Calculated properties

Formula  Space group  Case  Method  Remark  Result  lab value
orthorhombic KPtIn₃  Pnma, No. 62  (101) facet  RPBE  relaxed again to a volume 12% larger than its try's  E_ad of H using RPBE -0.13 eV  -
orthorhombic TiPO₄  Pnma, No. 62  -  HSE06  -  computed electronic band gap 3.05 eV  -
KNa3Au2As2  Pm  -  r2SCAN + spin-orbit coupling  -  r2SCAN+SOC band gap 0.61 eV  -
monoclinic K₂CoPt₂S₄  C2/m, No. 12  -  r2SCAN shifted to the HSE06 gap  -  computed absorption threshold measured from the band-gap energy 0.26 eV; lowest photon energy with direct absorption coefficient α_dir ≥ 10 μm⁻¹ 2.31 eV; direct optical absorption coefficient α at λ = 589 nm 0.00 per μm; photovoltaic efficiency limit of a 0.5 μm film from direct optical transitions 16.4 %  -
ScTi3Ni4  R-3m  -  r2SCAN  -  σ_abs/V for a small spherical nanoparticle in water at λ = 400–700 nm 13 μm²/μm³; σ_abs/V for a small spherical nanoparticle in water at λ = 700–1350 nm 6.1 μm²/μm³  -
monoclinic NiMnTe₄  P2/m, No. 10  -  r2SCAN+rVV10  -  unscreened plasma frequency 4.11 eV; v_F,rms 6.22 ×10⁵ m/s; figure of merit ρ_0λ 19.2 ×10⁻¹⁶ Ω m²; plasma frequency along the direction where it is lowest 3.91 eV; largest principal plasma frequency 4.34 eV; ρλ along the most favorable axis 17.2 ×10⁻¹⁶ Ω m²  -
orthorhombic CoNi₂Ge₂  Pbcm, No. 57  -  r2SCAN  -  calculated density 8.67 g/cm3; energy relative to competing phases 58 meV per atom; E_coh per atom 4.51 eV atom⁻¹; electronic DOS g(E_F) 0.57 per eV per atom  -
apatite-type Pb₅V₃O₁₂Cl  -  -  r2SCAN + spin-orbit coupling  -  r2SCAN+SOC band gap 2.87 eV  band gap = 2.99 eV (powder, diffuse reflectance)
hexagonal Y₁₀Ge₃Bi₃  P-62m, No. 189  -  r2SCAN  -  yttrium 4d density of states at the Fermi energy per eV per yttrium atom 0.95; germanium 4s density of states at the Fermi energy per eV per germanium atom 0.005; germanium 4p density of states at the Fermi energy per eV per germanium atom 0.081; bismuth 6s density of states at the Fermi energy per eV per bismuth atom 0.006; bismuth 6p density of states at the Fermi energy per eV per bismuth atom 0.068  -
Al2SnO5  Pnna  -  r2SCAN+rVV10  -  atomic volume 9.8 Å³/atom  -
orthorhombic NiRhGe₂  Pmn2₁, No. 31  -  r2SCAN  -  real part ε_1 of the complex permittivity for 633 nm light 6.7; Im(ε) at 633 nm 23  -
HfZrMnFeSi2  Pmc21  -  r2SCAN  -  atomic volume 15.5 Å³/atom  -
AlCr2S4  Fd-3m  -  r2SCAN  -  reflectivity at 450 nm 22 %; reflectivity at 550 nm 24 %; reflectivity at 633 nm 19 %; reflectivity at 650 nm 19 %  -
monoclinic C₁₅H₁₂N₂O₃  P2₁, No. 4  -  r2SCAN+rVV10  -  valence-band separation E_v1 − E_v2 0.00 eV  -
tetragonal MnIn₃Br₅  I4/mcm, No. 140  -  r2SCAN+U+rVV10  -  atomic volume 30.5 Å³/atom  -
monoclinic Mg₂Sn₂As₃P  C2, No. 5  -  r2SCAN+rVV10  -  ratio of bulk modulus to shear modulus 2.23; longitudinal speed of sound 4.65 km/s; transverse sound velocity 2.47 km/s; mean sound velocity v_m 2.76 km/s; Θ_D 275 K; minimal lattice thermal conductivity (k_min) 0.60 W m-1 K-1  -
monoclinic NiInGa₄  P2₁/m, No. 11  -  r2SCAN  -  V_zz(Ni) -1.38 ×10²¹ V/m²; quadrupole asymmetry parameter for nickel 0.53; Ni NQCC (absolute value) 5.41 MHz; highest pure quadrupole resonance frequency of nickel 2.83 MHz; V_zz(In) -11.3 ×10²¹ V/m²; quadrupole asymmetry parameter for indium 0.95  -
orthorhombic Cs₂Sn₂ICl₅  Amm2, No. 38  -  r2SCAN+rVV10  -  m_h* (∥ b) 0.12 m_0; hole effective mass along [100] 0.19 m_0; effective mass of holes in the c direction 0.35 m_0  -
BaSbO3  Fm-3m  (111) surface  r2SCAN  -  specific surface energy 0.28 J m-2  -
tetragonal CrRh₄CuGa₂  P4/mmm, No. 123  at 10 GPa  PBEsol+DMFT  -  long-time d-shell moment in the paramagnet (maximum over sites) 2.848 μB; highest instantaneous on-site magnetic moment of the d electrons 3.200 μB  -
trigonal Nb₄VN₆  P-31m, No. 162  double counting: following, bands: r2scan, kelvin: 600  r2SCAN+DMFT at 600 K, paramagnetic  -  DMFT spectral gap in the paramagnetic state 0.0 eV  -
Pb3CdS2Se2  R3m  +1.2% shear strain between [11-20] and [1-100]  PBEsol  -  computed electronic band gap 0.39 eV  -
tetragonal Mn₂Co₂Ni₂InGa  P-4m2, No. 115  -  r2SCAN + spin-orbit coupling  -  Co orbital magnetic moment (spin quantization axis along c) 0.040 μB; Ni orbital magnetic moment (spin quantization axis along c) 0.022 μB; orbital moment of Co for a-axis magnetisation 0.041 μB; orbital moment of Ni for a-axis magnetisation 0.022 μB  -
TaRh₃/O-terminated diamond(100) Schottky junction  -  -  r2SCAN  -  interface energy -0.64 J m-2  -
BaPr2Sc2O7  P42/mnm  at 600 K  r2SCAN  -  a-axis lattice thermal conductivity 2.3 W m-1 K-1; κ_L along b 2.3 W m-1 K-1; lattice thermal conductivity along [001] 2.3 W m-1 K-1  -
monoclinic Tl₂CrPu₃O₁₂  C2/m, No. 12  -  r2SCAN+U  -  volume magnetization μ_0M 0.33 T  -
monoclinic Ba₄S₃O  C2/m, No. 12  -  PBEsol  -  polycrystalline shear wave velocity 1.956 km/s; elastic Debye temperature θ_D 214.6 K  -
tetragonal Mn₆Sn₂CN  P4/mmm, No. 123  -  r2SCAN  -  N NQCC (absolute value) 0.375 MHz; highest pure quadrupole resonance frequency of nitrogen 0.281 MHz  -
monoclinic Rb₃GdBr₆  C2, No. 5  -  r2SCAN+rVV10  -  V_zz(Gd) -1.52 ×10²¹ V/m²; quadrupole asymmetry parameter for gadolinium 0.25; Gd NQCC (absolute value) 46.8 MHz; highest pure quadrupole resonance frequency of gadolinium 23.7 MHz  -
orthorhombic Sr₂SnS₅  P2₁2₁2, No. 18  -  r2SCAN  -  m_h* (∥ b) 4.2 m_0; effective mass of holes in the c direction 6.3 m_0; hole effective mass along [100] 8.5 m_0  -
Al₀.₅₇Si₀.₂₆B₀.₁₇O₁.₆₃ glass  -  -  r2SCAN with HSE06's shift  a learned potential made the glass  computed Tauc gap 6.310 eV; refractive index n at λ = 633 nm 1.578  -
trigonal KNaWBr₆  P-31c, No. 163  -  r2SCAN+U+rVV10  -  average K Bader charge 0.85 e; average Na Bader charge 0.87 e; average W Bader charge 1.88 e; average Br Bader charge -0.60 e  -